First-principles data

When CoV₇ in Im3̄m is calculated with r2SCAN+rVV10, the average volume per atom is 12.6 Å³/atom.
In experiments on C9H7BrN2O4 (P21), the volume is 11.39 Å³/atom (296 K, diffraction). When C9H7BrN2O4 in P21 is calculated with r2SCAN+rVV10, the average volume per atom is 10.6 Å³/atom.
We ran r2SCAN+U on Cl₆NaTi₂ in C2/m and found that its average volume per atom is 24.0 Å³/atom.
When CdO₈S₂Sr in R3̄ is calculated with r2SCAN+D4, the average volume per atom is 12.4 Å³/atom.
We ran HSE06 on CoCuO₄ in I4₁md (pressurized to 16 GPa) (remark: doubtful) and found that its average volume per atom is 8.3 Å³/atom.
When GeSi3 in P2/m is calculated with HISS, the average volume per atom is 20.5 Å³/atom.
When AgAu₂Se₄V in P4̄2m is calculated with r²SCAN, the average volume per atom is 27.8 Å³/atom.
When SrRhO6I in P312 is calculated with r²SCAN, the average volume per atom is 14.1 Å³/atom.
When As₂LaO₈Sb in I4̄ is calculated with MACE-MPA-0+D3(BJ) (machine-learned potential), the average volume per atom is 12.9 Å³/atom.
When Na2Pt2P2S7O in Cm is calculated with GGA-PBEsol, the average volume per atom is 22.4 Å³/atom.
When BiS₃Sc₄ in I4/mmm (+2% strain applied along the [110] axis) is calculated with GGA-PBEsol, the average volume per atom is 19.7 Å³/atom.
We ran r²SCAN on Cu₂InNiS₄ in I4̄2m and found that its average volume per atom is 19.0 Å³/atom.
When C2H10N2S4W (P212121) is measured, the volume is 12.54 Å³/atom (293 K, diffraction). We ran r2SCAN+rVV10 on C₂H₁₀N₂S₄W in P2₁2₁2₁ and found that its average volume per atom is 12.3 Å³/atom.
Experimentally, Al2Si2Y (P-3m1) has a volume of 20.06 Å³/atom (diffraction). We ran r²SCAN on Al₂Si₂Y in P3̄m1 and found that its average volume per atom is 20.0 Å³/atom.
We ran r²SCAN on Al₂SSi in I4̄2d and found that its average volume per atom is 21.6 Å³/atom.
We ran r²SCAN on HfN₆Si₂Ta₂ in R3̄m and found that its average volume per atom is 10.9 Å³/atom.
Measurements on CuGaI4 (I-4) at ambient pressure find a volume of 35.91 Å³/atom (diffraction). We ran ωB97X on CuGaI₄ in I4̄ (pressurized to 2 GPa) and found that its average volume per atom is 34.2 Å³/atom.
We ran vdW-DF3-opt1 on NiAs-type titanium arsenide (pressurized to 4 GPa) and found that its average volume per atom is 16.8 Å³/atom.
We ran r2SCAN+SOC on IrCu2Al3 in P-3m1 and found that its average volume per atom is 13.1 Å³/atom.
When Ru₂Sn₃Ti₃ in P6̄2m is calculated with r²SCAN, the average volume per atom is 17.7 Å³/atom.
When Al₂CeEuO₆ in Imm2 is calculated with r²SCAN, the average volume per atom is 10.5 Å³/atom.
When Cu2CoSnS4 (I-42m) is measured, the volume is 19.63 Å³/atom (diffraction). We ran BLYP on stannite copper cobalt tin sulfide and found that its average volume per atom is 21.0 Å³/atom.
We ran HSE06 on Al₅CoNiRu₃ in P4mm (pressurized to 8 GPa) and found that its average volume per atom is 12.1 Å³/atom.
When IrPd₃Sc₄ in P4/mmm is calculated with r²SCAN, the average volume per atom is 17.5 Å³/atom.